hcp Y: theory against experiment

Debye temperature. Calculations give 244.6 K with r2SCAN meta-GGA, 287 K with r2SCAN0, 246.7 K with DFT (PBE), 232 K with rev-vdW-DF2, 256 K with revTPSS, 281 K with PBE0, 242 K with DFT-LDA, 249.6 K with DFT (PBEsol), 240 K with BEEF-vdW, 239 K with BLYP, 272 K with HSE06 hybrid DFT, 261 K with r2SCAN+rVV10, 261 K with r2SCAN+D4 and 255 K with SCAN. Experiment gives 256 K (calorimetric).

Thermal expansion at 300 K. Calculations give 6.593 10⁻⁶/K with PET-OMAD-S (machine-learned potential) and 7.17 10⁻⁶/K with DFT (PBEsol). Measurements give 10.8 10⁻⁶/K (hexagonal).

C66. Calculations give 28.1 GPa with MS2, 28.2 GPa with HSE06 hybrid DFT, 24.9 GPa with RPBE, 29.4 GPa with PBE0, 26.1 GPa with DFT (PBE), 26.3 GPa with DFT (PBEsol), 26.6 GPa with PBE+D3, 25.2 GPa with revPBE, 28.5 GPa with HSEsol, 25.2 GPa with DFT-LDA, 26.3 GPa with LAK, 27 GPa with r2SCAN meta-GGA, 29.3 GPa with r2SCANh and 27 GPa with revPBE+D3. Measurements give 24.7 GPa (hcp, 300 K).

C12. Calculations give 25 GPa with DFT (PBE), 28.6 GPa with B3LYP, 24.4 GPa with PBE+D3, 25.8 GPa with revTPSS, 30.8 GPa with HSEsol, 28.8 GPa with r2SCANh, 23.93 GPa with DFT (PBEsol), 29.5 GPa with HSE06 hybrid DFT, 23.84 GPa with PET-MAD-S 1.6 (machine-learned potential), 24.1 GPa with RPBE, 28.59 GPa with r2SCAN meta-GGA, 30.6 GPa with LAK, 30.6 GPa with PBE0 and 23.4 GPa with DFT-LDA. Experiment gives 28.5 GPa (single crystal, 300 K), 29.2 GPa (hexagonal, single crystal, 298 K) and 29 GPa.

Band gap. Calculations give 0.00 eV with LDA (VWN), 0.00 eV with vdW-DF-C09, 0.00 eV with r2SCAN meta-GGA, 0.00 eV with DFT (PBE), 0.00 eV with revPBE, 0.00 eV with rVV10, 0.00 eV with PBEsol+SOC, 0.00 eV with HSE06 hybrid DFT, 0.00 eV with DFT (PBEsol), 0.00 eV with optB88-vdW, 0.00 eV with SCAN, 0.00 eV with DFT-LDA, 0.00 eV with r2SCAN+SOC and 0.00 eV with rSCAN. Experiment gives 0 eV (α, a metal, no gap).

C13. Calculations give 28.27 GPa with MEAM (force field), 16.3 GPa with HSE06+D3, 16.3 GPa with SCAN, 21.4 GPa with DFT (PBE), 18 GPa with B3LYP, 15.2 GPa with HSE06 hybrid DFT, 24.14 GPa with DFT (PBEsol), 22.8 GPa with PBE+D3, 13 GPa with PBE0, 17 GPa with r2SCAN meta-GGA, 24.1 GPa with optB86b-vdW, 15.5 GPa with LAK, 17.3 GPa with HSEsol and 28.5 GPa with DFT-LDA. In the lab it is 21 GPa (hcp, single crystal, 300 K) and 20 GPa (α, single crystal).